Calculated properties

r²SCAN+rVV10 run on cubic F6YZr (Fm-3m, No. 225), +1% uniaxial deformation along [110] finished: mean atomic volume = 19 Å^3/atom
PET-OMAD-S (machine-learned potential) run on 4H-SZn, -0.8% uniaxial deformation along [0001] finished: mean phonon thermal conductivity κph at a temperature of 300 K = 36.93 W m-1 K-1, phonon thermal conductivity κph in the plane normal to c at 300 K = 38.40 W m-1 K-1, κph ∥ c at 300 K = 33.99 W m-1 K-1, isotropic average of the lattice thermal conductivity tensor at 300 K in the absence of isotopic disorder = 41.78 W m-1 K-1; vs experiment: unstrained SZn (F-43m): thermal conductivity = 27 W/(m K) (300 K); unstrained SZn (wurtzite, P63mc): thermal conductivity = 27 W/(m K) (in the basal plane); unstrained SZn (zincblende, F-43m): thermal conductivity = 26.5 W/(m K) (273 K)
DFT-LDA run on monoclinic Ta10W (100) surface (C2/m, No. 12), 17.5 Å slab finished: theoretical band gap Eg = 0.0 eV
SevenNet-l3i5 (machine-learned potential) run on SrNiAuCd (R3m), +4.5% biaxial strain in the (11-20) plane finished: softest optical mode frequency at q = 0 (negative if unstable) = 62.45 cm^-1
DFT-LDA run on hexagonal As2Mo5P3 (P-6m2, No. 187) finished: ΔEf = -0.6 eV atom⁻¹
DFT (PBEsol) run on orthorhombic AsCdP (I2_12_12_1, No. 24) finished: mean atomic volume = 23 Å^3/atom
DFT (r2SCAN) run on tetragonal Ge2MgPdSr (I-4m2, No. 119) finished: ρλ product along the least favorable axis = 20.0 ×10⁻¹⁶ Ω m²
optPBE-vdW run on NiSi2 (Fm-3m), +2.25% biaxial strain in the (110) plane, other dimensions held (remark: without LO-TO splitting) finished: top zone-centre optical mode = 284 cm^-1
DFT (r2SCAN) run on tetragonal Al3CuLa (I4mm, No. 107) finished: reflectivity at 450 nm = 56 %, reflectivity at 550 nm = 58 %, reflectivity at 633 nm = 58 %, reflectivity at 650 nm = 59 %
DFT (PBEsol) run on CuAu-ordered CuInS2 (P-4m2, No. 115) finished: Hill shear modulus = 26.38 GPa, VRH Young's modulus = 70.97 GPa, C11 = 124.2 GPa, C12 = 41.66 GPa, C13 = 64.95 GPa, C33 = 96.63 GPa
HSE06 + spin-orbit coupling run on Al0.4375Ga0.5625N/In0.125Al0.375Ga0.5N on GaN(0001) finished: ΔEc (In0.125Al0.375Ga0.5N relative to Al0.4375Ga0.5625N) = -0.455 eV, theoretical Eg(Al0.4375Ga0.5625N) = 4.003 eV, theoretical Eg(In0.125Al0.375Ga0.5N) = 3.254 eV
DFT (PBEsol) run on Cd3Mg3S2Se4 (P3m1) finished: mean atomic volume = 26 Å^3/atom
hybrid DFT (HSE06) run on monoclinic ZrO2 (P21/c), Ti on Zr's site next to a vacancy of Zr (remark: Ti_Zr–v_Zr can rearrange into a lower defect; v_Zr can rearrange into a lower defect) finished: complex binding energy (energy released on pairing) for Ti_Zr[0] + v_Zr[4-] -> (Ti_Zr-v_Zr)[4-] = 0.60 eV
DFT (r2SCAN) run on tetragonal CuI2Li (I-42d, No. 122) finished: crystal density = 4.50 g/cm³, energy relative to competing phases = 24 meV atom⁻¹, atomization energy per atom = 2.77 eV atom⁻¹
DFT (r2SCAN) run on hexagonal AuGeY (P6_3mc, No. 186) finished: electronic DOS at the Fermi energy = 0.13 per eV per atom
HSEsol run on hexagonal Al3Ir2NiY3 (P-62m, No. 189) finished: theoretical band gap Eg = 0.0 eV
r²SCAN+rVV10 run on tetragonal BiInSn2 (I-42d, No. 122) (remark: metallic, and in good metals electrons carry most of the heat) finished: bulk/shear modulus ratio = 2.43, longitudinal sound velocity = 3.11 km s⁻¹, sound velocity vT (shear mode) = 1.60 km s⁻¹, average speed of sound = 1.79 km s⁻¹, Debye temp. = 160 K, lower limit of lattice thermal conductivity = 0.32 W m-1 K-1
DFT (r2SCAN) run on rhombohedral Pt2ScSn2Zr (R3m, No. 160) finished: ΔEf = -1.1 eV atom⁻¹
DFT (PBEsol) run on trigonal Cl6Cs2InLi (P-3m1, No. 164), +1.5% uniaxial deformation along [1-100] finished: softest optical mode frequency at q = 0 (negative if unstable) = 32.36 cm^-1
DFT (r2SCAN) run on tetragonal AgAu4Ca2Ga3 (P-4m2, No. 115) finished: Vzz(Ca) = 0.90 ×10²¹ V/m², EFG asymmetry parameter η at the Ca site = 0.25, absolute value of the nuclear quadrupole coupling constant of calcium = 0.891 MHz, highest nuclear quadrupole resonance frequency of calcium = 0.190 MHz, Vzz(Ag) = 0.79 ×10²¹ V/m², EFG asymmetry parameter η at the Ag site = 0.00
r²SCAN+rVV10 run on GdSb (100) grown on InBi (001) finished: work of separation W_sep = 0.46 J m-2, shortest interatomic distance across the interface = 3.40 Å, contact potential difference (CPD) = -0.31 eV
DFT (r2SCAN) run on hexagonal C2MnY (P6_3/mmc, No. 194) finished: mean Bader atomic volume of yttrium = 13.7 Å3, mean Bader atomic volume of manganese = 11.2 Å3, mean Bader atomic volume of carbon = 12.3 Å3
r²SCAN+rVV10 with HSE06 band edges run on YBO3 (100) covered by MoSe2 (0001) finished: ΔEv (MoSe2 relative to YBO3) = 1.71 eV, ΔEc (MoSe2 relative to YBO3) = -4.00 eV
DFT (r2SCAN) run on tetragonal MoSb4V4 (210) surface (I4/m, No. 87), VSb (out of V4MoSb2) termination above Sb, V3MoSb (out of V4MoSb2) and Sb finished: work function = 4.5 eV